First-principles data

Calculations on KBa2NH2 (R-3m) with r2SCAN yield a V/N of 22.8 Å^3/atom. Calculations on Rh3PdAl3 (R-3) with r2SCAN yield a ΔE_f of -0.97 eV/atom. With PBEsol+SOC, we obtain for half-Heusler YNiSb (P = 2 GPa) a theoretical bandgap energy of 0.28 eV. Calculations on NaTaB4 (P6/mmm) with r2SCAN yield a ρ_calc of 6.68 g/cm³, a decomposition energy ΔE_d (compound minus competing phases) of 2 meV per atom, a cohesive energy per atom of 6.07 eV/atom and an electronic DOS g(E_F) of 0.08 per eV per atom. Calculations on CSi9 (I-4) with LAK (remark: doubtful: it includes the strain energy of another functional's geometry) yield a ΔE_f of 0.08 eV/atom. With r2SCAN+rVV10, we obtain for K2Pd7Sb2 (P321) a ΔE_f of -0.29 eV/atom. Calculations on a 2D form of 2H-tantalum(IV) sulfide (3-layer) with LDA yield a cleavage energy of 0.32 J m-2. With r2SCAN with the coupling to phonons, we obtain for YC4 (Cmcm) a r2SCAN Sommerfeld coefficient of 2.63 mJ/(mol K²). With r2SCAN with independent particles and r2SCAN's gap, where absorption reaches 1 per μm, we obtain for SrCd2O3 (R3m) (remark: by direct transitions alone, 0.34 eV above the indirect gap) an optical absorption edge taken at α = 1 μm⁻¹ of 1.33 eV. With PBEsol, we obtain for AlBN2 (Pmc21) a directionally averaged lattice thermal conductivity κ_L at room temperature of 72.77 W/(m·K) and a κ_l,avg (300 K, no isotope scattering) of 73.95 W/(m·K). Calculations on Li3ZnSbO5 (Cm) with HSE06 yield a theoretical direct band gap of 4.63 eV. With PBE, we obtain for Sc6Co2Sn (Immm) a bulk modulus B of 77 GPa. With r2SCAN, we obtain for BaPd4Se6 (C2/m) a shear modulus G of 15 GPa and a Young's modulus E of 38 GPa. Calculations on HgCdS2 (P3m1) with PBEsol (remark: without LO-TO splitting) yield a highest Γ-point phonon frequency of 290 cm-1. Experiment gives YS (Fm-3m) at ambient pressure a density of 4.95 g/cm³. Experiment gives YS (NaCl type, Fm-3m) at ambient pressure a = 5.466 Å. Calculations on B1 yttrium monosulfide (P = 1.5 GPa) with PBEsol yield an a-axis lattice constant of 5.432 angstrom, a ρ_calc of 5.012 g/cm³, an average nearest-neighbour interatomic distance of 2.716 angstrom, a min. S–1NN distance of 2.716 angstrom, a maximum first-shell bond length around sulfur of 2.716 angstrom and a volume strain ε_V of -1.386 %. With HSE06, we obtain for Li6CaPb2O6 (R-3) a theoretical bandgap energy of 3.36 eV. Calculations on ScPt3Ge (P4mm) with r2SCAN yield a magnetic moment per atom of 0.00 μB per atom. Experimentally, YVO3 (Pnma) has an ordered moment of 1.6 μB (distorted perovskite, below 71 K, for V, neutron scattering). With PBE, we obtain for perovskite YVO3 (Pnma) a max. atomic moment of 1.47 μ_B, a J_s of 0.41 T, an abs((N_↑ − N_↓)/(N_↑ + N_↓)) at E_F of 100 % and an energetic preference for ferromagnetism over the lowest-lying alternative ordering of 10 meV per magnetic atom. With G0W0 from r2SCAN (with r2SCAN's spin-orbit coupling added), we obtain for Na2SiTe3 (P-1) a theoretical lowest direct G₀W₀ quasiparticle gap including SOC of 2.26 eV and a theoretical difference between the direct and fundamental band gaps (G0W0+SOC) of 0.14 eV. Calculations on LiAlCrVO7 (C2) with r2SCAN yield a theoretical direct band gap of 0.45 eV. With r2SCAN+D4, we obtain for Li2ZnO2 (P42/nmc) a ρ_calc of 3.89 g/cm³ and a decomposition energy ΔE_d (compound minus competing phases) of 44 meV per atom. Calculations on LiSbPoO6 (P312) with r2SCAN, of the electrons alone yield a refraction index of 1.991 and a birefringence magnitude of 0.329. Calculations on Tl2SiTeO6 (P-31c) with r2SCAN+rVV10 yield a theoretical direct band gap of 2.70 eV. Calculations on TiAgNiAl (P4mm) (on the lattice of TiRuNiAl) with PBEsol yield an in-plane ρλ product of 11.52 10⁻¹⁶ Ω m² and a ρ × λ parallel to the c axis of 11.22 10⁻¹⁶ Ω m². Calculations on Bi2HgTe4 (R-3m) with vdW-DF-cx yield a ρ_calc of 8.38 g/cm³ and an electronic DOS g(E_F) of 0.05 per eV per atom. Calculations on CsCrO2 (Fdd2) with r2SCAN+U yield a ρ_calc of 4.94 g/cm³, a decomposition energy ΔE_d (compound minus competing phases) of 162 meV per atom and an electronic DOS g(E_F) of 0.07 per eV per atom. Calculations on Li2AgBi (F-43m) with HSE06 yield a ρ_calc of 7.01 g/cm³ and a decomposition energy ΔE_d (compound minus competing phases) of -10 meV per atom. With HSE06, we obtain for Cs2Ta3I6Cl3 (C2/m) a theoretical direct band gap of 1.73 eV and a theoretical band gap with SOC of 1.63 eV. With r2SCAN+rVV10, we obtain for La4NiMn3O12 (P-1) a max. atomic moment of 3.36 μ_B, a J_s of 0.65 T, an abs((N_↑ − N_↓)/(N_↑ + N_↓)) at E_F of 100 % and an energetic preference for ferromagnetism over the lowest-lying alternative ordering of 14 meV per magnetic atom. In the lab, ZrSiO4 (I41/amd) shows a volume of 10.94 Å³/atom (diffraction). Calculations on zircon-type ZrSiO4 with PBEsol yield a V/N of 10.9 Å^3/atom. With PET-OMAD-S+D3(BJ) (machine-learned potential), we obtain for a 2D form of HfSn2S4Se2 (Cm) (layer number N = 1) a cleavage energy of 0.54 J m-2. With an optimally tuned hybrid (PBE-based), we obtain for Zn2SiS4 (Pmn21) a tuned short-range Fock exchange fraction α of 33.0 % and a WF spread Ω for the orbital used to tune the hybrid of 1.97 Å².